Reported measurements

formula, source, cell volume [Å³]
"H5C5IBrN (P-1, 26 atoms per cell, 295 K, diffraction)", experimental, 388
"MnSbPt (F-43m, 12 atoms per cell, 295 K, powder X-ray diffraction)", experimental, 240.8
"LiMn2O4 (Fd-3m, Z = 8, powder X-ray diffraction)", experimental, 560.1
"TbB12 (UB12 type, Fm-3m, Z = 4, 78 K)", experimental, 422.6
"Mg(OH)2 (brucite, P-3m1, 5 atoms per cell)", experimental, 40.93
"Pb9Cl2O8F16 (R-3, hexagonal axes, 105 atoms per cell, 150 K, diffraction)", experimental, 1768
"AgAlTe2 (chalcopyrite, I-42d, Z = 4)", experimental, 468.9
"TiMn2 (MgZn2 type, P63/mmc, 12 atoms per cell, X-ray diffraction)", experimental, 160.5
"Sc7I12Co (R-3, hexagonal axes, Z = 3, single crystal, X-ray diffraction)", experimental, 1935
"K4SiO4 (P21/c, 36 atoms per cell, diffraction)", experimental, 633.3
"GaSb4Cl4 (Pna21, 72 atoms per cell, diffraction)", experimental, 2238
"Al2Cu (θ', tetragonal, I4/mmm, 6 atoms per cell, precipitate in Al-Li alloys)", experimental, 94.67
"Nd4Ni3O8 (I4/mmm, 30 atoms per cell, diffraction)", experimental, 388.3
"MgO (Fm-3m, 8 atoms per cell, powder, 294 K, Debye-Scherrer X-ray diffraction)", experimental, 74.68
"YClH2 (R-3m, hexagonal axes, 24 atoms per cell)", experimental, 350.2
"HfIrSi (orthorhombic Co2Si-type, Pnma, 12 atoms per cell, Pnma setting, powder X-ray diffraction)", experimental, 192.6